{"compound": "A15 Cr3Rh", "system": "biaxially strained by -1% in the (001) plane", "method": "HSE06", "atomic volume [Å^3/atom]": 11.7}
{"compound": "rhombohedral Ni2FeOsO6", "space_group": "R3, no. 146", "method": "r2SCAN+U", "atomic volume [Å^3/atom]": 10.2}
{"compound": "monoclinic SrCoNbO5", "space_group": "C2/c, no. 15", "method": "r2SCAN+U", "atomic volume [Å^3/atom]": 13.6}
{"compound": "orthorhombic LaTh2Ru3", "space_group": "Pmmn, no. 59", "method": "r2SCAN", "atomic volume [Å^3/atom]": 22.5}
{"compound": "BeB2", "space_group": "P63/mmc", "method": "r2SCAN", "atomic volume [Å^3/atom]": 6.5}
{"compound": "orthorhombic SrSnO3", "space_group": "Imma, no. 74", "system": "biaxially strained by -2% in the (100) plane", "experiment": "unstrained SrSnO3 (Pnma): volume = 13.13 Å³/atom (diffraction)", "method": "SevenNet-l3i5 (machine-learned potential)", "atomic volume [Å^3/atom]": 13.4}
{"compound": "CuW0.125Mo0.875O4", "space_group": "P-1", "system": "random alloy", "method": "r2SCAN", "atomic volume [Å^3/atom]": 11.1}
{"compound": "tetragonal ScMn4P2", "space_group": "P42/mnm, no. 136", "method": "r2SCAN", "atomic volume [Å^3/atom]": 13.5}
{"compound": "Mo2C", "space_group": "P-3m1", "method": "HSE06", "atomic volume [Å^3/atom]": 12.2}
{"compound": "In3AlSb2As2", "space_group": "C2", "system": "at 2 GPa", "method": "HSE06", "atomic volume [Å^3/atom]": 29.0}
{"compound": "monoclinic IrRuRh3Pt2", "space_group": "Cm, no. 8", "method": "r2SCAN+SOC", "atomic volume [Å^3/atom]": 14.2}
{"compound": "tetragonal La4ZnCdAs8", "space_group": "I-42m, no. 121", "system": "under uniaxial strain of +0.5% in the [100] direction", "method": "r2SCAN", "atomic volume [Å^3/atom]": 24.7}
{"compound": "triclinic K3Fe2Cl8", "space_group": "P-1, no. 2", "method": "r2SCAN+U+rVV10", "atomic volume [Å^3/atom]": 28.0}
{"compound": "rhombohedral SrMoO4", "space_group": "R-3m, no. 166", "experiment": "SrMoO4 (I41/a): volume = 14.71 Å³/atom (diffraction)", "method": "N12", "atomic volume [Å^3/atom]": 11.9}
{"compound": "Rh4IrGa5", "space_group": "P4/mmm", "method": "r2SCAN", "atomic volume [Å^3/atom]": 13.6}
{"compound": "LaIrZn", "space_group": "P-6m2", "method": "PBEsol", "atomic volume [Å^3/atom]": 21.2}
{"compound": "orthorhombic LaLuO3", "space_group": "Pnma, no. 62", "method": "PBEsol", "atomic volume [Å^3/atom]": 14.4}
{"compound": "Cs2V2O6·H2O", "space_group": "Pbcm", "experiment": "volume = 18.03 Å³/atom (diffraction)", "method": "r2SCAN", "atomic volume [Å^3/atom]": 18.0}
{"compound": "monoclinic BaZrV2O8", "space_group": "C2/m, no. 12", "method": "r2SCAN", "atomic volume [Å^3/atom]": 16.5}
{"compound": "rhombohedral Li3CuAl2O4F2", "space_group": "R-3m, no. 166", "method": "r2SCAN", "atomic volume [Å^3/atom]": 8.6}
{"compound": "SrAm2Ti2O7", "space_group": "I4/mmm", "method": "r2SCAN+U", "atomic volume [Å^3/atom]": 12.8}
{"compound": "trigonal RhSi2O(PO4)3", "space_group": "P321, no. 150", "method": "r2SCAN", "atomic volume [Å^3/atom]": 13.2}
{"compound": "monoclinic Rb2SrCd2S4", "space_group": "C2/m, no. 12", "system": "biaxially strained by -2% in the (001) plane", "method": "r2SCAN", "atomic volume [Å^3/atom]": 28.1}
{"compound": "tetragonal CaHfPt", "space_group": "P4/nmm, no. 129", "method": "r2SCAN", "atomic volume [Å^3/atom]": 25.1}
{"compound": "monoclinic Y2ZrGeTe6", "space_group": "C2/m, no. 12", "method": "r2SCAN+rVV10", "atomic volume [Å^3/atom]": 32.4}
{"compound": "Ba2CaSiO5", "space_group": "P-42m", "method": "TM", "atomic volume [Å^3/atom]": 16.6}
{"compound": "Sc2ZrCo", "space_group": "Cmcm", "method": "r2SCAN", "atomic volume [Å^3/atom]": 20.1}
{"compound": "rhombohedral Ga2S3", "space_group": "R-3m, no. 166", "experiment": "Ga2S3 (Cc): volume = 21.34 Å³/atom (294 K, diffraction)", "method": "r2SCAN+rVV10", "atomic volume [Å^3/atom]": 18.9}
{"compound": "monoclinic Sn4Pb2S3Te3", "space_group": "Pm, no. 6", "method": "PBEsol", "atomic volume [Å^3/atom]": 28.1}
{"compound": "tetragonal Hf4Ru3Zn", "space_group": "P4/mmm, no. 123", "system": "at p = 6 GPa", "method": "HSE06", "atomic volume [Å^3/atom]": 16.6}
{"compound": "orthorhombic Cs2LiCaBr5", "space_group": "Cmc21, no. 36", "method": "r2SCAN+rVV10", "atomic volume [Å^3/atom]": 35.6}
{"compound": "orthorhombic ZrSe5", "space_group": "Cmcm, no. 63", "method": "optPBE-vdW", "atomic volume [Å^3/atom]": 27.6}